r2SCAN+rVV10 gives C26H36Br2N4O6 (P-1) a m<sub>e</sub>* along a of 1.6 m_0, an effective mass of electrons at an angle of 19° to the normal of the ab plane of 11 m_0 and an effective electron mass along a direction 20° from [010] of 15 m_0.

r2SCAN+U gives rhombohedral MnSnF<sub>6</sub> (R-3, no. 148) a ΔE<sub>hull</sub> of 0.0 meV per atom, a volumetric mass density of 4.13 g/cm3 and a DFT+SOC formation energy of -2.847 eV/atom. Measurements on it find a density of 3.99 g/cm³ (LiSbF6 type, from X-ray cell).

r2SCAN meta-GGA gives trigonal NaLi<sub>2</sub>YAs<sub>2</sub> (P-3m1, no. 164) a ΔE(VB1–VB2) of 0.20 eV.

linear response in PBEsol gives LaPd5 (P6/mmm) an electron-phonon coupling strength of 0.58.

r2SCAN+rVV10 gives La3Ag (Pm-3m) an atomic volume of 30 Å^3/atom.

rev-vdW-DF2 gives CdI2-type cobalt dibromide a spin moment per Co atom of 2.43 μB. As measured, CoBr2 (P-3m1) has an ordered moment of 2.8 μB (for Co, neutron diffraction).

r2SCAN meta-GGA gives tetragonal ScGeO (P4/nmm, no. 129) a minimum scandium–oxygen bond distance d<sub>min</sub> of 2.09 Å and a shortest Ge–Ge bond length of 2.62 Å.

r2SCAN shifted to the HSE06 gap + spin-orbit coupling predicts that monoclinic Bi<sub>3</sub>O<sub>4</sub>F (C2/c, no. 15) has a n<sub>∞</sub> of 2.22, an electronic dielectric constant of 4.94, a RI at 589 nm of 2.33, an optical anisotropy Δn in the long-wavelength limit of 0.082, an optical birefringence at 589 nm of 0.100 and a ν<sub>d</sub> of 15.

r2SCAN meta-GGA gives tetragonal magnesium indium selenide (I-4, no. 82) a volumetric mass density of 4.684 g/cm3, a nearest-neighbor distance averaged over all atoms of 2.593 Å, an a-axis lattice constant of 5.888 Å, a lattice constant c of 11.65 Å and a mean bond length between the In site and its 4 nearest neighbours of 2.605 Å.

r2SCAN+rVV10 gives monoclinic MgBr<sub>2</sub>·6H<sub>2</sub>O (C2/m, no. 12) a minimum oxygen–hydrogen bond distance d<sub>min</sub> of 0.97 Å, a minimum magnesium–oxygen bond distance d<sub>min</sub> of 2.06 Å and a minimum hydrogen–bromine bond distance d<sub>min</sub> of 2.29 Å.

r2SCAN meta-GGA predicts that monoclinic NiRuRh (C2/m, no. 12) has a computed bandgap energy of 0.0 eV.

r2SCAN meta-GGA predicts that rhombohedral MgGe(SO<sub>4</sub>)<sub>3</sub> (R3c, no. 161) has a highest linear electro-optical (Pockels) coefficient of 0.66 pm/V, a maximum n³r of 2.65 pm/V and a largest electro-optic n³r normalised to the permittivity along the field of 0.42 pm/V.

B3LYP gives hexagonal magnesium carbodiimide (P6<sub>3</sub>/mmc, no. 194) (uniaxially strained by -2.4% along [1-100]) a computed direct band gap of 5.691 eV.

HSE06 hybrid DFT predicts that rhombohedral nitrogen(IV) oxide (R-3, no. 148) has a computed lowest direct bandgap of 2.78 eV.

r2SCAN meta-GGA gives tetragonal Ag<sub>2</sub>SiP<sub>2</sub> (I-42d, no. 122) a K<sub>0</sub> of 94 GPa.

r2SCAN+U shifted to the HSE06 gap gives monoclinic CaNi<sub>2</sub>O<sub>4</sub> (P2/c, no. 13) a computed E<sub>onset</sub> − E<sub>g</sub> of 0.22 eV, a threshold energy for direct absorption of 10 per micrometer of 2.73 eV, a direct-transition absorption coefficient α(589 nm) of 0.00 per μm and a η<sub>max</sub> of an ideal 0.5 μm thick solar cell (direct transitions only) of 13.5 %.

r2SCAN+rVV10 shifted to the HSE06 gap gives triclinic C<sub>6</sub>H<sub>8</sub>ClNO<sub>2</sub> (P-1, no. 2) a threshold energy for direct absorption of 1 per micrometer of 4.14 eV, a computed E<sub>onset</sub> − E<sub>g</sub> of 0.18 eV, a threshold energy for direct absorption of 10 per micrometer of 4.18 eV, a direct-transition absorption coefficient α(589 nm) of 0.00 per μm and a η<sub>max</sub> of an ideal 0.5 μm thick solar cell (direct transitions only) of 0.0 %.

r2SCAN+rVV10 predicts that the AuSn<sub>4</sub>(010)/FeSe<sub>2</sub>(010) interface (remark: this method failed a lab check: work of separation) has a work of separation of 0.85 J m-2.

r2SCAN meta-GGA predicts that tetragonal MnPt<sub>5</sub>Si (P4/mmm, no. 123) has a magnetization of 0.48 T and a spin polarization at E<sub>F</sub> of 18 %.

r2SCAN+rVV10 gives triclinic C<sub>10</sub>H<sub>6</sub>Cl<sub>2</sub>N<sub>2</sub>S<sub>2</sub> (P-1, no. 2) an elastic modulus c<sub>24</sub> of 2.5 GPa, an elastic modulus c<sub>25</sub> of -0.8 GPa, an elastic modulus c<sub>26</sub> of -1.2 GPa, an elastic modulus c<sub>34</sub> of -6.8 GPa, an elastic modulus c<sub>35</sub> of -3.1 GPa and an elastic modulus c<sub>36</sub> of 0.3 GPa.

r2SCAN + spin-orbit coupling predicts that monoclinic CuInSeS (Cc, no. 9) (remark: The undoped crystal's own electrons and holes change the coefficient by 10 μV/K or more up to 10¹⁸ per cm³ at 300 K, up to 10¹⁹ at 600 K and up to 10²⁰ at 900 K, and the second set's often at heavier doping and lower temperature too. Those values, of which some even have their sign reversed, hang on the gap, and on giving electrons and holes the same relaxation time. r2SCAN usually makes a gap too narrow. HSE06 gives these bands a gap of 1.00 eV) has an undoped electrical conductivity over relaxation time at 300 K of 0.016 ×10¹⁸ per Ω m s, an undoped electrical conductivity over relaxation time at 600 K of 0.42 ×10¹⁸ per Ω m s and an undoped electrical conductivity over relaxation time at 900 K of 1.5 ×10¹⁸ per Ω m s.

Boltzmann transport at a constant relaxation time (r2SCAN's bands fitted to HSE06's, with spin-orbit coupling) predicts that 1T-tin(IV) selenide (temperature: 300, bands: hse06, doping: 19) has a thermoelectric power from the band structure alone for 10¹⁹ holes/cm³ at 300 K of 402 μV/K, a conductivity effective mass m*<sub>c</sub> for 10¹⁹ cm⁻³ p-type doping at 300 K of 0.63 m_0, a N<sub>v</sub>*K* (p-type, 10¹⁹ cm⁻³, 300 K) of 6.8, a p-type PF_max (300 K, τ = 10 fs) of 18.4 μW/(cm K²), a maximum p-type power factor along the best axis at 300 K (τ = 10 fs) of 36.5 μW/(cm K²) and a best-to-worst-axis S²σ ratio at 300 K, at the hole concentration that maximizes the best-axis S²σ of 3.9.

r2SCAN+rVV10 predicts that SrGa2NpBr8 (P2/m) has a DOS effective mass m<sub>d</sub>* of the conduction band of 15 m_0, a N<sub>c</sub> at 300 K of 1.4e+21 per cm³, a separation between the lowest conduction band and the next one of the same spin of 0.00 eV, a m<sub>h</sub>* of 2.7 m_0, a density-of-states mass m<sub>d</sub>* for holes of 3.2 m_0 and a N<sub>V</sub> (300 K) of 1.4e+20 per cm³.

evGW0@PBEsol predicts that chalcopyrite ZnSiAs2 (I-42d) has a computed direct band gap of 1.439 eV. When ZnSiAs2 (I-42d) is measured, the smallest direct gap is 2.13 eV (chalcopyrite, 298 K).

r2SCAN+rVV10 gives the (10-10) facet of rhombohedral Ac<sub>3</sub>BiS<sub>3</sub> (R3c, no. 161) (remark: may be polar) a surface formation energy of 0.8 J m-2.

r2SCAN+rVV10 predicts that C10H8CdClN3O2 (P-1, no. 2) has a K<sub>0</sub> of 12 GPa.

rVV10 gives monoclinic SbS<sub>2</sub> (C2/m, no. 12) (ε<sub>biax</sub> = +0.5% in the (001) plane) a lowest zone-center optical phonon frequency (negative if imaginary) of 23.09 cm⁻¹.

r2SCAN meta-GGA predicts that Mn(BH4)2 (I41/acd) has an energy separation to the next valence band of the same spin of 0.00 eV.

r2SCAN meta-GGA predicts that a V<sub>O</sub><sup>×</sup> center in triclinic Bi<sub>6</sub>RuO<sub>12</sub> (P-1, no. 2) has a vacancy-induced change in total magnetic moment of 0.07 μB.

r2SCAN meta-GGA gives HfMn3Co3Ni (R-3m) a net magnetic moment μ of 1.8 μB per atom.

r2SCAN+rVV10 gives Fm-3m Al(111) on Fm-3m YN(100) (remark: this method failed a lab check: work of separation) a work of separation of 1.41 J m-2.

r2SCAN+rVV10 with HSE06 band edges predicts that SnS<sub>2</sub>(0001)/CaMg<sub>2</sub>N<sub>2</sub>(0001) has a VBO (SnS<sub>2</sub> − CaMg<sub>2</sub>N<sub>2</sub>) of -1.75 eV and a CBO (SnS<sub>2</sub> − CaMg<sub>2</sub>N<sub>2</sub>) of -2.78 eV.